When Sr₈Ni₄O₁₅ [C2/m] is calculated with r²SCAN, the shear modulus is 67 GPa and the Young's modulus of elasticity is 169 GPa.
We ran r²SCAN on AgAu₅Bi [P4/mmm] and found that its shear modulus is 18.1 GPa, its Young's modulus of elasticity is 51.4 GPa, its Poisson's ratio (μ) is 0.42, its mass density is 15.2 g/cm³, its inverse volume compressibility is 106 GPa and its universal elastic anisotropy (A_U) is 1.4.
We ran r2SCAN+rVV10 on La₅RuSe₄ [I4/m] and found that its shear modulus is 32.7 GPa, its Young's modulus of elasticity is 83.6 GPa, its Poisson's ratio (μ) is 0.28, its mass density is 6.51 g/cm³, its inverse volume compressibility is 62.1 GPa and its universal elastic anisotropy (A_U) is 0.85.
When La6Ir3Sn [P21/m] is calculated with r²SCAN, the shear modulus is 17.9 GPa, the Young's modulus of elasticity is 48.7 GPa, the Poisson's ratio (μ) is 0.36, the mass density is 8.31 g/cm³, the inverse volume compressibility is 56.8 GPa and the universal elastic anisotropy (A_U) is 0.48.
When half-Heusler DyPtBi is calculated with r²SCAN, the shear modulus is 47.0 GPa, the Young's modulus of elasticity is 122 GPa, the Poisson's ratio (μ) is 0.30, the mass density is 12.6 g/cm³, the inverse volume compressibility is 99.8 GPa and the universal elastic anisotropy (A_U) is 0.00.
We ran r2SCAN+U on CaLaCrMoO₆ [Pc] and found that its shear modulus is 85 GPa and its Young's modulus of elasticity is 220 GPa.
We ran r²SCAN on Ti₂MnRh [Fm3̄m] and found that its shear modulus is 96 GPa and its Young's modulus of elasticity is 249 GPa.
We ran r2SCAN+U on calcium ferrite (CaFe₂O₄) and found that its shear modulus is 96.3 GPa, its Young's modulus of elasticity is 245 GPa, its Poisson's ratio (μ) is 0.27, its mass density is 4.80 g/cm³, its inverse volume compressibility is 179 GPa and its universal elastic anisotropy (A_U) is 0.07. In the lab, it shows a density of 4.81 g/cm³ and a bulk modulus of 181 GPa (synchrotron powder diffraction in a diamond anvil cell).
When YPdZnGe₂ [I4̄m2] is calculated with r²SCAN, the shear modulus is 49.8 GPa, the Young's modulus of elasticity is 130 GPa, the Poisson's ratio (μ) is 0.30, the mass density is 7.50 g/cm³, the inverse volume compressibility is 108 GPa and the universal elastic anisotropy (A_U) is 0.11.
When HoCoSi₂ [Cmcm] is calculated with r²SCAN, the shear modulus is 65.5 GPa, the Young's modulus of elasticity is 170 GPa, the Poisson's ratio (μ) is 0.29, the mass density is 7.33 g/cm³, the inverse volume compressibility is 135 GPa and the universal elastic anisotropy (A_U) is 0.20.
When HgV₂O₆ (mercury(II) metavanadate) [Pbcn] is calculated with r²SCAN, the shear modulus is 36 GPa and the Young's modulus of elasticity is 98 GPa.
When Hg2NpO4 [P-1] is calculated with r2SCAN+rVV10, the shear modulus is 20 GPa and the Young's modulus of elasticity is 52 GPa.